[r2SCAN+U] Sr2LaTi2O7 [Cm]: energy above hull = 6 meV/atom, states at Fermi level = 0.06 per eV per atom, unenhanced Sommerfeld coefficient = 1.7 mJ/(mol K²), density = 5.49 g/cm³
[r2SCAN+rVV10] GdCBr [C2/m]: energy above hull = 0.0 meV/atom, cohesive energy = 5.76 eV/atom, states at Fermi level = 0.28 per eV per atom, unenhanced Sommerfeld coefficient = 1.98 mJ/(mol K²), density = 6.25 g/cm³
[PBEsol+DMFT] IrRu [C2/m]: electronic heat capacity coefficient γ = 4.652 mJ/(mol K²)
[r2SCAN meta-GGA] VRh6Sn [P4/mmm]: energy above hull = 0.0 meV/atom, cohesive energy = 5.44 eV/atom, states at Fermi level = 0.59 per eV per atom, unenhanced Sommerfeld coefficient = 11.04 mJ/(mol K²), density = 11.46 g/cm³, formation energy with spin-orbit coupling = -0.367 eV/atom
[r2SCAN meta-GGA] Sc6AsN2S3 [C2/m]: energy above hull = 106 meV/atom, cohesive energy = 5.74 eV/atom, states at Fermi level = 0.27 per eV per atom, unenhanced Sommerfeld coefficient = 7.8 mJ/(mol K²), density = 4.05 g/cm³
[r2SCAN meta-GGA] NbPd5Cu2 [I4/mmm]: energy above hull = 0.0 meV/atom, cohesive energy = 4.63 eV/atom, states at Fermi level = 0.28 per eV per atom, unenhanced Sommerfeld coefficient = 5.36 mJ/(mol K²), density = 10.94 g/cm³
[r2SCAN meta-GGA] W7Mo5 [Cmmm]: energy above hull = 7 meV/atom, cohesive energy = 6.99 eV/atom, states at Fermi level = 0.46 per eV per atom, unenhanced Sommerfeld coefficient = 13.0 mJ/(mol K²), density = 15.47 g/cm³, formation energy with spin-orbit coupling = 0.007 eV/atom
[r2SCAN meta-GGA] Pb2MgWO6 [Pnma]: vibrational entropy (50 K) = 36 J/(mol K), vibrational entropy (100 K) = 90 J/(mol K), vibrational entropy (200 K) = 184 J/(mol K), vibrational entropy (298 K) = 258 J/(mol K), vibrational entropy (600 K) = 412 J/(mol K), vibrational entropy (1000 K) = 535 J/(mol K)
[DFT-LDA] MgPd2Ga [Fm-3m]: lowest optical phonon at the zone centre (negative if imaginary) = 122.7 cm⁻¹, mean linear thermal expansion coefficient at 300 K = 14.70 10⁻⁶/K, mean Grüneisen parameter at 300 K = 2.441, heat capacity at constant pressure at 300 K = 97.92 J/(mol K), entropy at 298.15 K = 141.84 J/(mol K)
[PBEsol+DMFT] Pt4Pd3Al [Fmmm]: electronic heat capacity coefficient γ = 22.968 mJ/(mol K²)
[r2SCAN meta-GGA] Hf2ZrPd4Sb4 [Pm]: energy above hull = 97 meV/atom, cohesive energy = 4.77 eV/atom, states at Fermi level = 0.15 per eV per atom, unenhanced Sommerfeld coefficient = 4.0 mJ/(mol K²), density = 9.87 g/cm³, formation energy with spin-orbit coupling = -0.678 eV/atom
[r2SCAN meta-GGA] CuTi2O2(PO4)2 [P2_1/c]: isochoric heat capacity (50 K) = 30 J/(mol K), isochoric heat capacity (100 K) = 93 J/(mol K), isochoric heat capacity (200 K) = 190 J/(mol K), isochoric heat capacity (298 K) = 248 J/(mol K), isochoric heat capacity (600 K) = 326 J/(mol K), isochoric heat capacity (1000 K) = 354 J/(mol K)
[PBEsol+DMFT] RuB2 [Pmmn]: electronic heat capacity coefficient γ = 1.461 mJ/(mol K²) [measured: Sommerfeld coefficient 1.65 mJ/(mol K²) (from 0.085 to 3 K, from the heat capacity, on a polycrystal)]
[PBEsol+DMFT] WV2S6 [C2/m]: electronic heat capacity coefficient γ = 12.006 mJ/(mol K²)
[PBEsol+DMFT] V2Mn [I4/mmm]: electronic heat capacity coefficient γ = 4.056 mJ/(mol K²)
[r2SCAN meta-GGA] Sc12Cu5In [Immm]: energy above hull = 27 meV/atom, cohesive energy = 4.12 eV/atom, states at Fermi level = 0.71 per eV per atom, unenhanced Sommerfeld coefficient = 30.1 mJ/(mol K²), density = 4.36 g/cm³
[r2SCAN meta-GGA] Sr4YZn5 [P4/mmm]: energy above hull = 66 meV/atom, cohesive energy = 2.07 eV/atom, states at Fermi level = 0.70 per eV per atom, unenhanced Sommerfeld coefficient = 16.5 mJ/(mol K²), density = 4.60 g/cm³
[r2SCAN meta-GGA] ScMgGaSn [Pmmm]: energy above hull = 72 meV/atom, cohesive energy = 3.39 eV/atom, states at Fermi level = 0.40 per eV per atom, unenhanced Sommerfeld coefficient = 3.80 mJ/(mol K²), density = 5.28 g/cm³, formation energy with spin-orbit coupling = -0.434 eV/atom
[r2SCAN+rVV10] amorphous Si68Al18P14 oxide (remark: a learned potential made the glass): vibrational entropy at 300 K = 1.72 k_B per atom, zero-point energy = 103 meV/atom
[r2SCAN meta-GGA] L12 YPd3 [Pm-3m]: electron phonon coupling lambda = 0.11, three lowest branches share of lambda = 34 %, superconducting temperature = 0.00 K, superconducting temperature anisotropic = 0.00 K, Sommerfeld coefficient with phonon enhancement = 2.8 mJ/(K² mol of formula units), states of both spins at Fermi level = 0.27 per eV per atom [measured: Sommerfeld coefficient 3.5 mJ/(mol K²)]
[r2SCAN+rVV10] Ba2CrSe3 [Pnma]: energy above hull = 69 meV/atom, cohesive energy = 4.49 eV/atom, states at Fermi level = 0.44 per eV per atom, unenhanced Sommerfeld coefficient = 6.30 mJ/(mol K²), density = 5.23 g/cm³
[r2SCAN meta-GGA] MnAgAu2 [P4/mmm]: energy above hull = 27 meV/atom, cohesive energy = 3.44 eV/atom, states at Fermi level = 0.31 per eV per atom, unenhanced Sommerfeld coefficient = 2.96 mJ/(mol K²), density = 13.59 g/cm³, formation energy with spin-orbit coupling = -0.207 eV/atom
[r2SCAN meta-GGA] Mg3Ga4 [Immm]: energy above hull = 74 meV/atom, cohesive energy = 2.44 eV/atom, states at Fermi level = 0.33 per eV per atom, unenhanced Sommerfeld coefficient = 5.39 mJ/(mol K²), density = 4.53 g/cm³
[r2SCAN meta-GGA] CdO [Fm-3m]: volume at 300 K = 13.21 Å³/atom, density at 300 K = 8.07 g/cm³, static bulk modulus = 148 GPa, bulk modulus at 0 K = 144 GPa, bulk modulus at 300 K = 140 GPa, heat capacity at constant pressure at 300 K = 45.4 J/(mol K) [measured: volume 12.94 Å³/atom (diffraction), density 8.15 g/cm³ (rock-salt), bulk modulus 150 GPa (powder, high-pressure X-ray diffraction), heat capacity 43.4 J/(mol K) (rock-salt)]